{"formula": "BaCo2F6", "sg": "P-31m", "xc": "DFT (r2SCAN)", "frequency of the lowest Γ-point optical mode (negative values denote imaginary frequencies) [cm-1]": 70.98}
{"formula": "MnFeIrAl", "sg": "F4̄3m, No. 216", "xc": "DFT (r2SCAN)", "bare intraband plasma frequency ħω_p [eV]": 3.52, "first (lowest) plasmon energy [eV]": 19.91, "absorptance averaged over the solar spectrum in the opaque limit [%]": 45, "daylight transmittance of a 10 nm film [%]": 21, "mean imaginary part of the interband dielectric function from 800 to 2500 nm": 31}
{"formula": "rock-salt samarium monotelluride", "sg": "Fm3̄m, No. 225", "case": "4f electrons in the valence", "xc": "PBE0", "V/N [Å³ per atom]": 36.7}
{"formula": "YAgZn₃", "sg": "Cmcm, No. 63", "xc": "DFT (r2SCAN)", "second-order elastic constant C11 [GPa]": 118, "second-order elastic constant C12 [GPa]": 74.9, "second-order elastic constant C13 [GPa]": 69.6, "second-order elastic constant C22 [GPa]": 118, "second-order elastic constant C23 [GPa]": 67.4, "second-order elastic constant C33 [GPa]": 117}
{"formula": "NpSe2Br2", "sg": "C2/m", "xc": "r²SCAN+rVV10", "E_f [eV/atom]": -1.33}
{"formula": "Ge5Si", "sg": "Imm2", "xc": "DFT (r2SCAN)", "frequency of the lowest Γ-point optical mode (negative values denote imaginary frequencies) [cm-1]": 86.20, "average lattice thermal conductivity at 300 K [W/(m·K)]": 46.84, "average κL at 300 K (isotopically pure) [W/(m·K)]": 53.37}
{"formula": "Sr₄O₃F₂", "sg": "C2/m, No. 12", "xc": "DFT (r2SCAN)", "electron–LO-phonon coupling constant αe": 2.98, "electron polaron stabilization energy [meV]": 164, "electron-polaron mass m_pol [m_0]": 0.98, "⟨ħω_LO⟩ [meV]": 53}
{"formula": "Mg3Nb2O8", "sg": "R-3m", "case": "on the lattice of Mg3V2O8", "xc": "BLYP", "calculated smallest direct gap [eV]": 4.413}
{"formula": "Hf₂VNi₃", "sg": "R3̄m, No. 166", "xc": "PET-OMat-S (machine-learned potential)", "E_f [eV/atom]": -0.35}
{"formula": "YPd4CuIn2", "sg": "R-3m", "xc": "DFT (r2SCAN)", "bare intraband plasma frequency ħω_p [eV]": 5.73, "minimum unscreened plasma energy over polarizations [eV]": 4.20, "first (lowest) plasmon energy [eV]": 11.51, "quasi-static Q_LSPR (−ε1/ε2) at 633 nm": 0.56, "absorptance averaged over the solar spectrum in the opaque limit [%]": 36, "daylight transmittance of a 10 nm film [%]": 39}
{"formula": "CaAg2As2", "sg": "I4/mmm", "xc": "DFT (r2SCAN)", "ε2 at 3 eV excluding the intraband (Drude) term": 8.6, "ε2 at 5 eV excluding the intraband (Drude) term": 10}
{"formula": "CuNi2TeO6", "sg": "P1", "case": "at 300 K", "xc": "r²SCAN+U", "cutoff frequency for 50% of the phonon heat transport in 100 nm grains [cm-1]": 88, "cutoff frequency for 90% of the phonon heat transport in 100 nm grains [cm-1]": 182}
{"formula": "cubic perovskite rubidium calcium fluoride", "xc": "DFT-PBEsol", "aggregate shear modulus [GPa]": 28.2, "Young's modulus (isotropic average) [GPa]": 71.8, "orientation-averaged Poisson's ratio": 0.273, "elastic constant C11 [GPa]": 115, "elastic constant C12 [GPa]": 21.7, "elastic constant C13 [GPa]": 21.7, "experiment": "shear modulus 27.28 GPa (perovskite, 298 K, Hill average of measured single-crystal constants, ultrasonic pulse), Poisson's ratio 0.27 (cubic perovskite, 298 K, Hill average of measured single-crystal elastic constants, ultrasonic pulse)"}
{"formula": "distrontium silicide", "sg": "P6₃/mmc, No. 194", "xc": "DFT (r2SCAN)", "Si 3p orbital occupancy per atom": 4.3, "occupied Si 3p band center relative to the Fermi level [eV]": -1.53}
{"formula": "B3 beryllium telluride", "case": "+0.75% shear strain between [110] and [001]", "xc": "revPBE0", "calculated electronic band gap [eV]": 3.42, "experiment": "unstrained BeTe (zincblende, F-43m): band gap 2.7 eV"}
{"formula": "ScIrAl₅", "sg": "P4/mmm, No. 123", "xc": "DFT (r2SCAN)", "incompressibility [GPa]": 114}
{"formula": "NaThO(AsO₄)", "sg": "C2/c, No. 15", "xc": "DFT (r2SCAN)", "average Bader volume of Na [Å3]": 10.3, "average Bader volume of Th [Å3]": 18.7, "average Bader volume of As [Å3]": 8.1, "average Bader volume of O [Å3]": 19.5}
{"formula": "ZrIr2Si2", "sg": "I4/mmm", "xc": "DFT (r2SCAN)", "main component Vzz of the EFG tensor at Zr [×10²¹ V/m²]": -2.18, "asymmetry parameter of the electric field gradient at Zr": 0.00, "modulus of the zirconium nuclear quadrupole coupling e²Qq/h [MHz]": 9.26, "frequency of the uppermost Zr NQR line [MHz]": 2.78, "asymmetry parameter of the electric field gradient at Si": 0.00}
{"formula": "Tl2IF", "sg": "Pnma", "xc": "r²SCAN+rVV10", "calculated Eg^dir (with SOC) [eV]": 2.45}
{"formula": "Sc₆Ru₂Bi", "sg": "Immm, No. 71", "xc": "DFT (r2SCAN)", "Fermi-level DOS including spin-orbit effects [per eV per atom]": 0.91}
{"formula": "Pd₂PtCu₂Au₂", "sg": "C2/m, No. 12", "xc": "DFT (r2SCAN)", "real part ε1 of the complex permittivity for 633 nm light": -11, "imaginary part of the dielectric function at 633 nm": 18}
{"formula": "Ag2SiO3", "sg": "Cmc21", "xc": "DFT (r2SCAN)", "V/N [Å³ per atom]": 13.4, "experiment": "Ag2SiO3 (P212121): volume 13.35 Å³/atom (diffraction)"}
{"formula": "Ba₆Te₃SeS₂", "sg": "C2/m, No. 12", "case": "at 600 K", "xc": "r²SCAN+rVV10", "κL [W/(m·K)]": 1.7, "lattice contribution to thermal conductivity in the isotopically pure limit [W/(m·K)]": 1.7, "phonon thermal conductivity for a grain size of 100 nm [W/(m·K)]": 1.3, "thermal diffusivity α (lattice only) [mm²/s]": 1.6, "CV [MJ/(m³ K)]": 1.08, "heat-capacity-weighted phonon–phonon linewidth in per cent of frequency": 4.2}
{"formula": "Sc2MnSnC", "sg": "P4/mmm", "xc": "DFT (r2SCAN)", "ε2 at 3 eV excluding the intraband (Drude) term": 14, "ε2 at 5 eV excluding the intraband (Drude) term": 7.9}
{"formula": "BaGaAlTe₄", "sg": "P4/nbm, No. 125", "case": "tellurium monovacancy, in the growth that favours it most", "xc": "r²SCAN+rVV10 with HSE06 band edges", "remark": "further charges may be stable", "formation energy (charge +2, Fermi level at VBM) [eV]": 0.51, "formation energy (charge +1, Fermi level at VBM) [eV]": 1.12, "formation energy (charge 0, Fermi level at VBM) [eV]": 1.91}
{"formula": "CdZn₂SSe₂", "sg": "Cm, No. 8", "case": "+1% uniaxial strain along [100]", "xc": "DFT-PBEsol", "V/N [Å³ per atom]": 23.1}
{"formula": "ordered HfSi₀.₂₅Ge₀.₇₅", "sg": "Pm, No. 6", "xc": "DFT (r2SCAN)", "E_f [eV/atom]": -0.73}
{"formula": "LaCdPO", "sg": "R3̄m, No. 166", "xc": "r²SCAN+SOC", "SOC-induced valence-band spin splitting [meV]": 0.00, "linear spin-splitting coefficient for holes [eV Å]": 0.00, "spin-orbit-induced spin splitting in the conduction band [meV]": 0.00, "coefficient α of the linear-in-k spin splitting in the conduction band [eV Å]": 0.00}
{"formula": "KPmSe₂", "sg": "R3̄m, No. 166", "xc": "hybrid DFT (HSE06)", "remark": "4f levels left out", "calculated electronic band gap [eV]": 2.63}
{"formula": "KNa₂PO₃S", "sg": "Cm, No. 8", "case": "-0.5% biaxial strain in the (001) plane", "xc": "r²SCAN+D3(BJ)", "direction-averaged optical dielectric constant": 2.650, "static refractive index n(0) averaged over directions": 1.628}
{"formula": "CePt₂Zn₃", "sg": "P6/mmm, No. 191", "case": "-2% biaxial strain in the (0001) plane", "xc": "DFT-PBEsol", "spin polarisation near the Fermi level [%]": 29.48, "strain energy [meV atom⁻¹]": 7.544, "half-trace of the in-plane stress tensor (compression negative) [GPa]": -3.784}
{"formula": "(HCl)(HI)", "sg": "Cm, No. 8", "xc": "r²SCAN+rVV10", "energy above the ground-state hull [meV atom⁻¹]": 19, "cohesive energy per atom [eV/atom]": 2.16, "crystallographic density Dx [g/cm^3]": 2.86, "E_form (SOC) [eV/atom]": -0.292}